Simulation summary

Crystal, Symmetry, System, experimental value, Theory, Remark, Result
Zn2Si2SbAs3, C2, Si vacancy, -, r²SCAN with HSE06 band edges, further charges may be stable, (-2/-3) defect level above the top of the valence band 1.23 eV; (-2/-3) defect level below the bottom of the conduction band 0.15 eV
A15 V3Pd, Pm-3n, -, volume 13.96 Å³/atom (diffraction), LDA, -, average volume per atom 13.0 Å³ per atom
Re (0001) on Si-terminated La2SiO5 (010), -, -, -, r²SCAN+rVV10 with HSE06 band edges, -, Schottky barrier to the conduction band 2.24 eV
ZrAuZnGa, Pmmm, -, -, r2SCAN, -, Fermi-level DOS including spin-orbit effects 0.43 per eV per atom